| Compound | Space group | System | Functional | Remark | Result | measured |
|---|---|---|---|---|---|---|
| Te2Se | #160 | p-type carriers | HSE06 + spin-orbit coupling | - | peak relaxation-time-normalized power factor at 300 K 55 ×10¹⁰ W/(m K² s); peak relaxation-time-normalized power factor at 600 K 120 ×10¹⁰ W/(m K² s); peak relaxation-time-normalized power factor at 900 K 160 ×10¹⁰ W/(m K² s) | - |
| Hf2NbCu | #123 | - | r2SCAN meta-GGA | - | interband part of Im ε(ω) at a photon energy of 3 eV 13; interband part of Im ε(ω) at a photon energy of 5 eV 11 | - |
| hexagonal YFO | #185 | - | r2SCAN meta-GGA | - | average spin moment per Fe atom including induced moments 4.75 μ_B | - |
| Mg4VO5 | R-3m | temperature: 300 | Boltzmann equation in r2SCAN+U | without scattering by spins | mean phonon thermal conductivity κ_ph at 300 K calculated using r2SCAN with a Hubbard U correction 27.5 W m⁻¹ K⁻¹; κ_lat along the lowest-conductivity axis (T = 300 K, BTE, r²SCAN+U) 19.05 W m⁻¹ K⁻¹ | - |
| Ac3SiSe2 | #71 | - | r2SCAN+rVV10 | - | plasma energy 3.41 eV; rms Fermi velocity ⟨v_F²⟩^(1/2) 6.83 ×10⁵ m/s; bulk resistivity × electron mean free path 29.5 ×10⁻¹⁶ Ω m²; lowest plasma frequency ω_p 3.12 eV; maximum plasma frequency 3.64 eV; ρλ product along the best axis 26.9 ×10⁻¹⁶ Ω m² | - |
| strontium dioxide (SrO2) | #15 | - | r2SCAN meta-GGA | - | G 33 GPa; Young's modulus E 87 GPa | - |
| lithium metagallate (LiGaO2) | #33 | geometry optimized with r2SCAN | QSGW with the vertex | - | calculated energy band gap 7.34 eV | optical gap = 5.6 eV (at an unstated temperature, on a sample made by ion exchange) |
| Gd3CuGeS7 | P63 | - | r2SCAN meta-GGA | - | calculated change in the smallest direct energy gap per unit volumetric strain -1.07 eV; fractional change in magnetic moment per fractional change in volume 0.01; bulk modulus −V(∂P/∂V) 67.2 GPa | - |
| SrCu | #221 | - | r2SCAN meta-GGA | - | crystallographic density D_x 4.764 g/cm³; average nearest-neighbor distance 3.247 Å; a-axis lattice constant 3.749 Å; minimum nearest-neighbour distance for Cu 3.247 Å | - |
| HfMn3Rh4 | #229 | - | r2SCAN meta-GGA | - | μ_0M 1.34 T; spin polarization at E_F 58 % | - |
| Au2Si3Bi | #51 | - | r2SCAN meta-GGA | - | crystallographic density D_x 8.80 g/cm³; decomposition energy (negative if stable) 56 meV per atom; crystal binding energy relative to isolated atoms 3.81 eV/atom; total DOS at the Fermi energy 0.22 per eV per atom | - |
| molybdenum(IV) fluoride (MoF4) | #1 | - | r2SCAN+U+rVV10 and HSE06 | - | highest infrared-active longitudinal optical mode frequency 720 cm-1 | - |
| YAgSe2 | #164 | - | LDA (VWN) | - | calculated min. direct gap 1.172 eV | - |
| MnCu5 | #65 | - | r2SCAN meta-GGA | - | lowest q = 0 optical phonon frequency ν_opt (minus sign if imaginary) 153.3 cm-1 | - |
| La3CuSiS7 | P63 | - | r2SCAN meta-GGA | - | m_n* parallel to the (001) plane 1.4 m0; effective electron mass in the c direction 0.71 m0 | - |
| Ca2BiGaO6 | #14 | Tm-for-Ca substitution (TmCa) | HSE06 hybrid DFT | further charges may be stable; 4f levels left out | (+1/0) level relative to the valence band maximum 2.72 eV; (+1/0) level's depth below the conduction band minimum 0.02 eV | - |